With Eliashberg theory (on r²SCAN's linear response, with PBEsol's spin-orbit correction), we obtain for Sn4As3 (R-3m) a Sommerfeld coefficient γ (r2SCAN, SOC-corrected where applicable) of 7.43 mJ/(mol K²), a superconducting transition temperature from anisotropic Eliashberg theory in r2SCAN, including any correction for spin-orbit coupling of 1.0 K, an electron-phonon coupling constant λ of 0.51, an isotropic Migdal–Eliashberg critical temperature of 0.9 K, an intrinsic London penetration depth from r²SCAN, with any correction for spin-orbit coupling of 49 nm and a coherence length ξ of the defect-free superconductor from r2SCAN, with any correction for spin-orbit interaction of 896 nm. In the lab, Sn4As3 (R-3m) shows a Sommerfeld coefficient of 6.657 mJ/(mol K²) (in a structure assigned to a non-centrosymmetric group, from 0.37 to 2 K, by heat capacity, on a single crystal) and a superconducting temperature of 1.2 K (laitakarite type).